First-principles data

[r2SCAN] scheelite-type MoCaO4: constant-volume heat capacity (Cv, 50 K) = 17.4 J/(mol K), constant-volume heat capacity (Cv, 100 K) = 51.6 J/(mol K), constant-volume heat capacity (Cv, 200 K) = 91.8 J/(mol K), constant-volume heat capacity (Cv, 298 K) = 112.2 J/(mol K), constant-volume heat capacity (Cv, 600 K) = 136.8 J/(mol K), constant-volume heat capacity (Cv, 1000 K) = 144.6 J/(mol K); vs experimental value: heat capacity = 115 J/(mol K) (298.15 K, low-temperature calorimetry)
[r2SCAN] hafnium cobalt boride HfCo12B6 (R-3m, No. 166): E_above_hull = 109 meV/atom, cohesive energy per atom = 5.46 eV atom⁻¹, density of states at the Fermi energy = 0.62 per eV per atom, bare electronic specific heat coefficient γ = 27.7 mJ/(mol K²), theoretical density = 8.75 g cm⁻³, spin-orbit-corrected formation energy per atom = -0.181 eV atom⁻¹